DFT results

In experiments on ZnAl2S4 (layered hexagonal), the band gap is 4.36 eV.
Q: What does DFT-HSE06 give for ZnAl2S4 [No. 1]?
A: The calculated band gap is 3.47 eV.

Q: What does r2SCAN+rVV10 give for TlIn3I3Br [Pm]?
A: The mean electron mass is 0.26 electron masses.

Q: What does r2SCAN+rVV10 give for YbIn2Se4 [Cccm]?
A: The bulk modulus is 40 GPa.

As measured, ZnSe (F-43m) at ambient pressure has an electron mass of 0.13 m_e.
Task: estimate the DFT-PBEsol result for ZnSe (at 0.5 GPa).
Answer: mean electron mass 0.09 electron masses

Experimentally, YB2 (P6/mmm) at ambient pressure has a volume of 11.98 Å³/atom (diffraction).
Q: What does PET-OMAD-S (machine-learned potential) give for AlB2-type YB2 [No. 191] (at 12 GPa)?
A: The volume is 11.0 Å³ per atom.

Task: estimate the PBE0 result for Be3Sc2F12 [No. 60].
Answer: calculated least direct gap 10.24 eV, density 2.31 g/cm³ and energy above competing phases 3 meV/atom

Q: What does DFT-PBEsol give for Rb2ZnCrF6 [No. 123]?
A: The energy of formation is -2.48 eV per atom.

Q: What does DFT-r2SCAN give for YFe3 [No. 221]?
A: The energy of formation is 0.42 eV per atom.

In the lab, C4H5O2N3 (P1) shows a volume of 9.69 Å³/atom (105 K, diffraction).
Task: estimate the r2SCAN+D4 result for C4H5O2N3 [No. 1].
Answer: volume 9.3 Å³ per atom

Q: What does PBEsol+DMFT at 600 K with a fixed double counting, paramagnetic give for TaFeCoSi [No. 216] (double counting: fixed, kelvin: 600)?
A: The paramagnet's gap by DMFT is 0.0 eV, the mass enhancement by DMFT is 2.2, the electronic heat capacity coefficient γ by DMFT, per formula unit is 28.6 mJ/(mol K²), the paramagnet's largest lasting local moment along one axis by DMFT is 0.7 μB and the largest instantaneous local moment along one axis by DMFT is 1.77 μB.

Task: estimate the DFT-r2SCAN result for Th2Se5 [No. 60] (remark: without LO-TO splitting).
Answer: top optical phonon 228 cm⁻¹

Q: What does r2SCAN+rVV10 give for BaPbTi2O6 [No. 38]?
A: The density is 7.00 g/cm³, the energy above competing phases is 2 meV/atom and the cohesive energy is 6.27 eV/atom.

Q: What does DFT-r2SCAN give for In2GeAs2 [No. 44]?
A: The density is 5.48 g/cm³, the energy above competing phases is 50 meV/atom and the cohesive energy is 3.15 eV/atom.

Q: What does DFT-r2SCAN give for ReNiSi [No. 189]?
A: The net moment is 0.00 μB per atom.

Q: What does DFT-PBEsol give for Ta3Ru2Al [No. 123]?
A: The lattice constant a is 2.970 Å, the lattice constant c is 10.88 Å, the density is 13.36 g/cm³ and the mean distance to the nearest neighbour is 2.734 Å.

Task: estimate the HSE06@PBE result for B2AsSb [No. 115].
Answer: calculated band gap 1.40 eV

Q: What does PBE+D3 give for hcp Mg [No. 194] (+1.5% biaxial strain in the (0001) plane, other dimensions held)?
A: The density of states within about 0.2 eV of the Fermi level is 0.428 states/eV per atom, the mean Fermi velocity is 9.215 10⁵ m/s, the Drude plasma energy (mean over directions) is 7.695 eV, the Drude plasma energy (in the basal plane) is 7.571 eV, the Drude plasma energy (along c) is 7.938 eV and the resistivity times mean free path, ρλ (mean over directions) is 9.562 10⁻¹⁶ Ω m².

Q: What does DFT-PBEsol give for Ac2HgCdGa6 [No. 115]?
A: The states at Fermi level is 0.20 per eV per atom.

Task: estimate the DFT-PBEsol result for Pb4Te3Se [No. 221].
Answer: bulk modulus 47 GPa

Task: estimate the DFT-r2SCAN result for Cs2CdMnF6 [No. 225].
Answer: bulk modulus 68 GPa

Q: What does DFT-r2SCAN give for CsThAu4 [No. 191]?
A: The volume is 28.7 Å³ per atom.

Task: estimate the DFT-PBEsol result for AlBP2 [No. 156] (-3% uniaxial strain along [1-100]).
Answer: volume 15.5 Å³ per atom

Q: What does DFT-r2SCAN give for CsAuPo [No. 194]?
A: The density is 7.55 g/cm³, the energy above competing phases is 28 meV/atom, the cohesive energy is 2.76 eV/atom and the states at Fermi level is 0.05 per eV per atom.

Task: estimate the DFT-PBE result for the (100) surface of MoRuAl4 [Cmmm] (6.8 Å film).
Answer: surface energy 1.54 J/m²

Experimentally, CdGeP2 (I-42d) has a band gap of 1.8 eV.
Task: estimate the r2SCAN+rVV10 result for chalcopyrite CdGeP2 [No. 122].
Answer: calculated band gap 1.31 eV

Q: What does r2SCAN+rVV10 give for MgPdIn [I4mm]?
A: The energy of formation is -0.53 eV per atom.

Q: What does PBEsol+DMFT at 600 K give for Cs7Fe4As4Br5 [No. 123] (double counting: following, kelvin: 600)?
A: The magnetic ions' share of the states at the poorer edge of the gap by DMFT, taken as 0 if there is no gap or a wide band sets it is 0.0 %.

Task: estimate the DFT-r2SCAN result for K2CoS3 [No. 12].
Answer: volume 26.7 Å³ per atom

Task: estimate the PW91 result for SnSi3 [No. 42] (+1% biaxial strain in the (001) plane) (remark: doubtful: the gap is so narrow that the bands may be crossed or inverted).
Answer: calculated smallest direct gap 0.287 eV

Q: What does DFT-r2SCAN give for MAX-phase Ti2GaC?
A: The net moment is 0.00 μB per atom.

Task: estimate the WC result for KNa3O2 [No. 224].
Answer: energy of formation -1.21 eV per atom

Q: What does DFT-r2SCAN give for Sc2ZrNbN4 [No. 123]?
A: The energy of formation is -1.90 eV per atom.